DFT results

With r2SCAN, we obtain for trigonal Sn2K2Ge2O7 in P-3m1 an average Bader charge of K of 0.87 e, an average Bader charge of Sn of 1.33 e, an average Bader charge of Ge of 2.48 e and an average Bader charge of O of -1.34 e. With r2SCAN, we obtain for orthorhombic NiHf2C in Cmcm an absorption cross section per particle volume (C_abs/V) for a small sphere immersed in water, 400 to 700 nm of 14 μm²/μm³ and an absorption cross section per particle volume (C_abs/V) for a small sphere immersed in water, 700 to 1350 nm of 6.5 μm²/μm³. Calculations on orthorhombic Ga2Au2Ba5 in Cmce with r2SCAN yield a formation enthalpy of -0.56 eV atom⁻¹. With r2SCAN, we obtain for CaLa4Ru in P21/m a distance between the nearest lanthanum and ruthenium atoms of 2.72 Å and a distance between the nearest calcium and lanthanum atoms of 3.61 Å. Calculations on tetragonal Cd4MgTe5 in I-4m2 with HSE06 yield an average volume per atom of 35.0 Å^3/atom. With r2SCAN+rVV10, we obtain for monoclinic Er2LaK3S6 in C2/m a distance between the nearest erbium and sulfur atoms of 2.74 Å, a distance between the nearest lanthanum and sulfur atoms of 2.88 Å and a distance between the nearest potassium and sulfur atoms of 3.11 Å. With r2SCAN, we obtain for tetragonal Ru2YP2 in I4/mmm an electrical resistivity at 300 K of 21.0 μΩ·cm. Calculations on rhombohedral RhLaSr in R-3m with r2SCAN+rVV10 yield a principal EFG component Vzz at the Sr site of 0.43 ×10²¹ V/m², an asymmetry parameter of the electric field gradient at Sr of 0.00, a magnitude of the Sr quadrupole coupling constant of 3.17 MHz, a highest NQR transition frequency for Sr of 0.529 MHz, a principal EFG component Vzz at the La site of 1.32 ×10²¹ V/m² and an asymmetry parameter of the electric field gradient at La of 0.00. In experiments on unstrained Au (P63/mmc), the volume is 17.77 Å³/atom (diffraction). Calculations on 2H-Au (+1% [11-20] uniaxial strain) with HSE12s yield an average volume per atom of 17.7 Å^3/atom. With r2SCAN, we obtain for a configurationally random alloy of Ti3Ga0.75Ge0.25C2 in P6_3/mmc a formation enthalpy of -0.94 eV atom⁻¹. With PBEsol+DMFT at 600 K, we obtain for TiMo3N4 in Pm-3m a magnetic-ion contribution to the states at the poorer edge of the DMFT gap (0 if there is no gap or a wide band sets it) of 0.00 %. With optB88-vdW, we obtain for rhombohedral CS14 in R-3m (P = 1 GPa) a computed Eg (direct) of 2.161 eV. Calculations on KSi in P-43n with r2SCAN yield a conduction-band effective mass of 0.91 m0. With DD-RSH-CAM, we obtain for O vacancy in α-V2O5 in Pmmn (site 4e at 0.25 0.1 0.49) (remark: further charges may be stable) a transition level ε(2+/+) measured down from the CBM of 3.17 eV. Calculations on triclinic K2FeCr2O8·2H2O in P-1 with r2SCAN+U yield a formation enthalpy of -1.66 eV atom⁻¹. With r2SCAN+rVV10, we obtain for monoclinic IrAgBr4 in C2/m a ⟨V_Bader⟩(Ag) of 20.6 Å^3, a ⟨V_Bader⟩(Ir) of 16.6 Å^3 and a ⟨V_Bader⟩(Br) of 28.8 Å^3.